r2SCAN run on tetragonal Ga5Co (I4/mcm) finished: energy above hull = 17 meV/atom, cohesive energy = 3.26 eV/atom, states at Fermi level = 0.28 per eV per atom, unenhanced Sommerfeld coefficient = 3.96 mJ/(mol K²), density = 7.24 g/cm³
r2SCAN+rVV10 run on orthorhombic YGeTe4 (Cmc2_1) finished: energy above hull = 79 meV/atom, cohesive energy = 3.73 eV/atom, states at Fermi level = 0.32 per eV per atom, unenhanced Sommerfeld coefficient = 4.50 mJ/(mol K²), density = 5.86 g/cm³, formation energy with spin-orbit coupling = -0.666 eV/atom
r2SCAN run on monoclinic Pd5NiMn4 (C2/m) finished: energy above hull = 51 meV/atom, cohesive energy = 4.23 eV/atom, states at Fermi level = 0.37 per eV per atom, unenhanced Sommerfeld coefficient = 8.8 mJ/(mol K²), density = 9.41 g/cm³
r2SCAN run on tetragonal AuPtCa4 (P4/mmm) finished: energy above hull = 46 meV/atom, cohesive energy = 3.60 eV/atom, states at Fermi level = 0.41 per eV per atom, unenhanced Sommerfeld coefficient = 5.82 mJ/(mol K²), density = 5.21 g/cm³, formation energy with spin-orbit coupling = -0.693 eV/atom
r2SCAN run on SrCa4S5 (C2/m) finished: isochoric heat capacity (50 K) = 45 J/(mol K), isochoric heat capacity (100 K) = 139 J/(mol K), isochoric heat capacity (200 K) = 211 J/(mol K), isochoric heat capacity (298 K) = 231 J/(mol K), isochoric heat capacity (600 K) = 245 J/(mol K), isochoric heat capacity (1000 K) = 248 J/(mol K)
PET-OMAD-S (machine-learned potential) run on InAlBAs3 (Pmn21) finished: lowest optical phonon at the zone centre (negative if imaginary) = 47.26 cm⁻¹, mean linear thermal expansion coefficient at 300 K = 4.409 10⁻⁶/K, mean Grüneisen parameter at 300 K = 0.560, heat capacity at constant pressure at 300 K = 130.32 J/(mol K), entropy at 298.15 K = 173.64 J/(mol K)
r2SCAN+rVV10 run on amorphous Ge23Sb18Te48Se11 (remark: a learned potential made the glass) finished: vibrational entropy at 300 K = 5.66 k_B per atom, zero-point energy = 19.9 meV/atom
a learned potential, harmonic, on a structure that the potential relaxed and DFT didn't run on monoclinic ZnLaC (C2/m) finished: ratio of the lowest phonon gap's upper edge to its lower (1 if there is no gap) by a learned potential = 1.25, zero-point energy by a learned potential = 46.7 meV per atom, vibrational entropy at 298 K by a learned potential = 99.6 J/(mol K)
r2SCAN+rVV10 run on monoclinic BiSc3Sb2 (C2/c) finished: energy above hull = 5 meV/atom, cohesive energy = 4.50 eV/atom, states at Fermi level = 0.15 per eV per atom, unenhanced Sommerfeld coefficient = 2.10 mJ/(mol K²), density = 6.33 g/cm³, formation energy with spin-orbit coupling = -1.033 eV/atom
PBEsol+DMFT run on cubic Co3Ge (Pm-3m) finished: electronic heat capacity coefficient γ = 48.20 mJ/(mol K²)
r2SCAN run on hexagonal ZnBa3Sb2O9 (P6_3/mmc) finished: volume at 300 K = 14.61 Å³/atom, density at 300 K = 6.55 g/cm³, static bulk modulus = 115 GPa, bulk modulus at 0 K = 112 GPa, bulk modulus at 300 K = 108 GPa, heat capacity at constant pressure at 300 K = 314 J/(mol K) [lab value: volume 14.29 Å³/atom (diffraction)]
r2SCAN run on B82-AlZr2 (P6_3/mmc) finished: vibrational entropy (50 K) = 7.8 J/(mol K), vibrational entropy (100 K) = 29.7 J/(mol K), vibrational entropy (200 K) = 68.1 J/(mol K), vibrational entropy (298 K) = 94.8 J/(mol K), vibrational entropy (600 K) = 144.9 J/(mol K), vibrational entropy (1000 K) = 182.7 J/(mol K)
r2SCAN run on orthorhombic Sn3Pt2Sr3 (Cmcm) finished: energy above hull = 25 meV/atom, cohesive energy = 4.19 eV/atom, states at Fermi level = 0.62 per eV per atom, unenhanced Sommerfeld coefficient = 11.68 mJ/(mol K²), density = 7.67 g/cm³, formation energy with spin-orbit coupling = -0.860 eV/atom
r2SCAN run on rhombohedral AlPt6Sr2P (R-3m) finished: energy above hull = 77 meV/atom, cohesive energy = 5.37 eV/atom, states at Fermi level = 0.35 per eV per atom, unenhanced Sommerfeld coefficient = 8.3 mJ/(mol K²), density = 11.46 g/cm³, formation energy with spin-orbit coupling = -0.857 eV/atom
r2SCAN run on tetragonal Ir4NiY2P3 (P-4m2) finished: energy above hull = 39 meV/atom, cohesive energy = 6.16 eV/atom, states at Fermi level = 0.29 per eV per atom, unenhanced Sommerfeld coefficient = 6.9 mJ/(mol K²), density = 11.48 g/cm³, formation energy with spin-orbit coupling = -0.995 eV/atom
r2SCAN+rVV10 run on triclinic RbTl2C2O6 (P-1) finished: energy above hull = 60 meV/atom, cohesive energy = 4.84 eV/atom, states at Fermi level = 0.15 per eV per atom, unenhanced Sommerfeld coefficient = 3.8 mJ/(mol K²), density = 5.77 g/cm³, formation energy with spin-orbit coupling = -1.359 eV/atom
PBEsol+DMFT at 600 K with a fixed double counting run on Ba2CaRh (Immm) finished: magnetic ions' share of the states at the poorer edge of the gap by DMFT, taken as 0 if there is no gap or a wide band sets it = 0.00 %, electronic heat capacity coefficient by DMFT = 8.20 mJ/(mol K²)
PET-OMAD-S (machine-learned potential) run on tetragonal Al2CuRh (P4/mmm) finished: lowest optical phonon at the zone centre (negative if imaginary) = 133.0 cm⁻¹, mean linear thermal expansion coefficient at 300 K = 14.51 10⁻⁶/K, mean Grüneisen parameter at 300 K = 2.302, heat capacity at constant pressure at 300 K = 93.28 J/(mol K), entropy at 298.15 K = 114.56 J/(mol K)
r2SCAN run on orthorhombic AlAg3 (Pmmn) finished: energy above hull = 29 meV/atom, cohesive energy = 3.08 eV/atom, states at Fermi level = 0.30 per eV per atom, unenhanced Sommerfeld coefficient = 2.84 mJ/(mol K²), density = 8.75 g/cm³ [lab value: AlAg3 (Mn type (cP20), P4332): density 8.7 g/cm³]
PBEsol+DMFT run on monoclinic Cu8Ru (C2/m) finished: electronic heat capacity coefficient γ = 17.667 mJ/(mol K²)
PBEsol+DMFT run on tetragonal AlPd2Pt (P4/mmm), same cell size and shape as PtPd2In finished: electronic heat capacity coefficient γ = 5.724 mJ/(mol K²)
PBEsol+DMFT run on tetragonal AuMoTiHf (P4mm) finished: electronic heat capacity coefficient γ = 8.184 mJ/(mol K²)
r2SCAN run on Pa2NpO6 (P-3m1) finished: energy above hull = 1 meV/atom, cohesive energy = 7.65 eV/atom, states at Fermi level = 0.32 per eV per atom, unenhanced Sommerfeld coefficient = 6.84 mJ/(mol K²), density = 10.7 g/cm³, formation energy with spin-orbit coupling = -3.855 eV/atom
r2SCAN+U run on tetragonal CrMnMg6O8 (P4/mmm) finished: energy above hull = 98 meV/atom, states at Fermi level = 0.05 per eV per atom, unenhanced Sommerfeld coefficient = 1.8 mJ/(mol K²), density = 4.06 g/cm³
r2SCAN run on orthorhombic Ga3La3Ge2 (Cmcm) finished: energy above hull = 68 meV/atom, cohesive energy = 4.32 eV/atom, states at Fermi level = 0.50 per eV per atom, unenhanced Sommerfeld coefficient = 9.44 mJ/(mol K²), density = 6.43 g/cm³
r2SCAN run on Lu7YO12 (I212121) finished: isochoric heat capacity (50 K) = 72 J/(mol K), isochoric heat capacity (100 K) = 176 J/(mol K), isochoric heat capacity (200 K) = 328 J/(mol K), isochoric heat capacity (298 K) = 402 J/(mol K), isochoric heat capacity (600 K) = 470 J/(mol K), isochoric heat capacity (1000 K) = 488 J/(mol K)
r2SCAN run on orthorhombic Al5Co6Cr (Cmmm) finished: energy above hull = 47 meV/atom, cohesive energy = 4.55 eV/atom, states at Fermi level = 0.47 per eV per atom, unenhanced Sommerfeld coefficient = 13.2 mJ/(mol K²), density = 6.55 g/cm³
PBEsol+DMFT run on HfTi2Te6 (P-31m) finished: electronic heat capacity coefficient γ = 10.197 mJ/(mol K²)
r2SCAN run on hexagonal Ga3RuCo2Zr3 (P-62m) finished: energy above hull = 26 meV/atom, cohesive energy = 5.16 eV/atom, states at Fermi level = 0.56 per eV per atom, unenhanced Sommerfeld coefficient = 11.97 mJ/(mol K²), density = 8.12 g/cm³
r2SCAN run on cubic Zn3Ta (Pm-3m) finished: energy above hull = 14 meV/atom, cohesive energy = 3.20 eV/atom, states at Fermi level = 0.29 per eV per atom, unenhanced Sommerfeld coefficient = 2.72 mJ/(mol K²), density = 10.66 g/cm³, formation energy with spin-orbit coupling = -0.103 eV/atom
r2SCAN run on monoclinic Pd2Rh3B2 (C2/m) finished: energy above hull = 64 meV/atom, cohesive energy = 5.51 eV/atom, states at Fermi level = 0.77 per eV per atom, unenhanced Sommerfeld coefficient = 12.74 mJ/(mol K²), density = 10.65 g/cm³
PBEsol+DMFT run on orthorhombic MoVN (Imma) finished: electronic heat capacity coefficient γ = 4.395 mJ/(mol K²)